Crystal; Space group; System; Functional; Remark; Result; experimental value
trigonal Lu3Ag2Al; P-3m1; -; r2SCAN; -; "ρ_ab (phonon-limited, 300 K) 32.06 uOhm cm; c-axis resistivity due to electron-phonon scattering at 300 K 44.18 uOhm cm; e-ph coupling constant 0.464; electronic mean free path at T = 300 K 4.383 nm"; -
orthorhombic BaNpO4; Pbcm; -; r2SCAN; -; atomic volume 15.9 Å³ per atom; -
trigonal Co4Ag5Cu3; P3m1; Au on the Ag site (site 5 of 5), 20% Au; PBEsol; -; "mean density of states in a window of roughly ±0.4 eV centred on E_F 0.716 states/eV per atom; spin polarisation of the electronic states near the Fermi level -55.41 %; total spin moment per cell 6.737 Bohr magnetons; maximum local spin moment 1.787 Bohr magnetons"; -
monoclinic Y2NiMnO6; C2/m; -; r2SCAN+U; -; "magnetic moment at the Ni site 1.64 Bohr magnetons; magnetic moment at the Mn site 2.71 Bohr magnetons"; Y2NiMnO6 (P21/c): ordered moment = 1.77 μB (for Ni, 10 K, neutron powder diffraction), ordered moment = 3.12 μB (for Mn, 10 K, neutron powder diffraction)
AgFeSnSe4; Imma; -; r2SCAN; -; atomic volume 22.9 Å³ per atom; -
orthorhombic CrCo5; Cmmm; -; r2SCAN; doubtful; ΔH_f 0.16 eV/atom; -
orthorhombic ZnBeTe2; Pna2_1; -; HSE06; -; theoretical direct gap E_g^dir 2.78 eV; -
tetragonal Pd5PbSi; P4/mmm; -; r2SCAN; -; "density ρ 11.27 g/cc; energy relative to competing phases -22 meV per atom; E_coh 4.50 eV/atom; Fermi-level density of states 0.15 per eV per atom"; -
monoclinic CeMoO4Cl; P2_1/c; -; HSE06; -; magnitude of the largest Ce magnetic moment within atomic spheres 0.95 Bohr magnetons; -
monoclinic KCm2F8; C2/m; -; r2SCAN; -; "Fermi-level density of states projected onto Cm 6d orbitals (eV⁻¹ per Cm atom) 0.031; Fermi-level density of states projected onto Cm 5f orbitals (eV⁻¹ per Cm atom) 2.58; F 2p contribution to N(E_F) in states per eV per F atom 0.21"; -
YIr3Cu2; P6/mmm; -; r2SCAN; -; Ir-projected spin moment magnitude from a calculation with spin-orbit coupling 0.00 Bohr magnetons; -
monoclinic Sc4As2PS; P2/m; -; r2SCAN; -; ΔH_f -1.78 eV/atom; -
orthorhombic TlMnZrF7; Cmcm; -; r2SCAN+U; the magnetic order is undecided; "highest magnetic moment on any atom 4.30 Bohr magnetons; μ_0M_s 0.00 T; ferromagnetic stabilization energy relative to the lowest competing magnetic order 0.0 meV per magnetic atom"; -
orthorhombic SrAuScTe3; Pnma; -; r2SCAN+rVV10; -; "magnitude of the Sc quadrupole coupling constant 8.28 MHz; frequency of the uppermost Sc NQR line 1.77 MHz"; -
Mg2GeO4; Fd-3m; temperature: 300; r2SCAN; -; "largest eigenvalue of κ_lat (r2SCAN, phonon BTE, T = 300 K) 34.17 W/m-K; direction-averaged phonon thermal conductivity of the isotopically pure crystal at 300 K from the Boltzmann transport equation with r2SCAN 35.75 W/m-K; r2SCAN BTE 4ph share of heat-carrying phonon scattering at T = 300 K 2.0 %; r2SCAN BTE mean free path Λ_50 at 50% thermal conductivity accumulation at 300 K 116.3 nm; lattice thermal conductivity κ_a at 300 K from r2SCAN BTE calculations 34.17 W/m-K; lattice thermal cond. κ_latt ∥ b (T = 300 K, r2SCAN, Boltzmann eq.) 34.17 W/m-K"; -
rhombohedral Cs2RbRhF6; R-3; -; PBEsol; -; low-frequency dielectric constant 8.6; -
Sc3RuGa3Sn2; P-62m; -; r2SCAN; -; "absorptive part of the interband relative permittivity at 3 eV 24; absorptive part of the interband relative permittivity at 5 eV 9.6"; -
monoclinic Zr2Mn3Ge; C2/m; -; r2SCAN; -; "ρλ along the worst axis 16.8 ×10⁻¹⁶ Ω m²; spin polarization of the current 20 %"; -
B2 AuZn; Pm-3m; -; r2SCAN; -; "(1/ρ)(dρ/dT) at 300 K 0.34 % per K; resistivity ρ at T = 77 K 2.5 uOhm cm; 8 nm wire resistivity at 300 K along the best of three axes 22 uOhm cm; current-weighted electron mean free path at 300 K 9.2 nm; transport relaxation time τ_tr (Drude model, 300 K) 5.0 fs; electronic contribution to the thermal conductivity at 300 K (Wiedemann–Franz law) 70 W/m-K"; -
Y2WO6; P2/c; -; r2SCAN; -; "frequency of the strongest IR mode 352 cm-1; intensity of the strongest IR band 1538 km/mol; total IR intensity 9761 km/mol; wavenumber of the highest-lying longitudinal polar phonon 857 cm-1"; -
tetragonal LaRhCuGaSn; P4/nmm; -; r2SCAN; -; "plasma energy ħω_p 4.39 eV; Fermi velocity v_F (rms) 5.40 ×10⁵ m/s; ρ·λ 15.0 ×10⁻¹⁶ Ω m²; smallest principal plasma frequency 2.85 eV; Drude plasma energy (maximum over directions) 4.98 eV; best-axis ρλ 11.4 ×10⁻¹⁶ Ω m²"; -
LiMgCuGa; F-43m; -; PBEsol; -; "density ρ 4.82 g/cc; energy relative to competing phases 21 meV per atom; Fermi-level density of states 0.23 per eV per atom"; -
orthorhombic Na3AlP2; Ibam; -; r2SCAN; -; "electron effective mass along c 0.39 m0; electron effective mass along a 0.53 m0; b-axis electron effective mass 0.65 m0"; -
tetragonal Zr2TiAgO; P4/mmm; -; r2SCAN; -; "reflectivity at 450 nm 53 %; reflectivity at 550 nm 53 %; reflectivity at 633 nm 56 %; reflectivity at 650 nm 55 %"; -